When tetragonal CaCu5In (I-4m2) is calculated with r²SCAN, the reflectance at 450 nm is 51 %, the reflectance at 550 nm is 65 %, the reflectance at 633 nm is 77 % and the reflectance at 650 nm is 78 %.
We ran HSE06+SOC on hole transport in monoclinic Ba3Cd2Sb4 (C2/m) and found that its maximum power factor per unit relaxation time (PF/τ) at 300 K is 3.8 ×10¹⁰ W/(m K² s), its maximum power factor per unit relaxation time (PF/τ) at 600 K is 9.4 ×10¹⁰ W/(m K² s) and its maximum power factor per unit relaxation time (PF/τ) at 900 K is 11 ×10¹⁰ W/(m K² s).
When nickel incorporated on the antimony sublattice in orthorhombic LaSb3O9 (Cmcm) (Wyck. 8f, x/a = 0, y/b = 0.38, z/c = 0.59) is calculated with r2SCAN with HSE06 band edges (remark: further charges may be stable), the ZPL position for electron capture by a center of charge 0 is 2.30 eV, the reorganization energy for electron capture by the q = 0 defect is 0.92 eV, the avg. phonon energy (e⁻ capture at q = 0) is 55 meV, the lower bound on the Huang–Rhys factor S for electron capture in charge state 0 is 16.8, the classical electron capture barrier for charge state 0 is 0.51 eV and the emission peak energy for radiative electron capture in charge state 0 is 1.38 eV.
When tetragonal thorium nitride bromide (P4/nmm) ((001) in-plane biaxial strain of -1%) is calculated with r²SCAN, the lattice constant a is 4.031 Å, the unit-cell parameter c is 8.405 Å, the theoretical density is 7.927 g/cm^3, the nearest-neighbor distance averaged over all atoms is 2.666 Å, the min. N–1NN distance is 2.332 Å and the maximum first-shell N–neighbour separation r_max is 2.332 Å. Measurements on unstrained ThNBr (PbFCl type, P4/nmm) find a = 4.11, c = 7.468 Å.
When orthorhombic Rb2K2Sr3CaAs4 (Fmm2) is calculated with r2SCAN+D3(BJ), the heat of formation is -0.99 eV/atom.
When triclinic GdRuO4 (P-1) (evaluated at temperature T = 600 K) is calculated with r²SCAN, the percentage ratio of third-order to harmonic forces under classical thermal sampling is 22, the 100 × τ_4ph⁻¹/τ_total⁻¹ for heat-carrying modes is 13 and the coherences' conductivity κ_C as a percentage of total lattice thermal conductivity is 32.
We ran r2SCAN+rVV10 shifted to the HSE06 gap on orthorhombic BaSr2MnSe4 (Cmcm) and found that its long-wavelength limit of the optical refractive index n_∞ is 2.24, its high-frequency dielectric constant is 5.02, its real refractive index (589 nm) is 2.36, its optical birefringence (λ → ∞) is 0.024, its birefringence at a wavelength of 589 nm is 0.025 and its Abbe no. is 13.
When rhombohedral BiFeO3 (R3c) is calculated with SCAN, the largest atomic spin magnetic moment is 3.965 Bohr magnetons. In the lab, it shows an ordered moment of 3.9 μB (for Fe, give or take 0.2, including the spin that spreads onto neighbouring oxygen, at 5 K, by inelastic neutron scattering, on a single crystal).
We ran PBEsol on ScNi7O12 (Im-3) and found that its D(E) averaged from about 0.4 eV below to about 0.4 eV above E_F is 0.698 states/eV per atom and its largest atomic spin magnetic moment is 0.013 Bohr magnetons.
We ran r2SCAN+rVV10 on Ca2Pd2Bi3 (C2/m) and found that its ε_2 at 0.5 eV excluding the intraband (Drude) term is 55, its ε_2 at 0.75 eV excluding the intraband (Drude) term is 46, its ε_2 at 1 eV excluding the intraband (Drude) term is 33, its ε_2 at 1.25 eV excluding the intraband (Drude) term is 27, its ε_2 at 1.5 eV excluding the intraband (Drude) term is 23 and its ε_2 at 2 eV excluding the intraband (Drude) term is 17.
When ZrTi2NbN4 (R3m) is calculated with PET-OMAD-S (machine-learned potential), the bulk modulus B_0 is 263 GPa.
When a trigonal Hf10Ge7(11-22) slab (P-31m) is calculated with r²SCAN, the workfunction is 4.08 eV.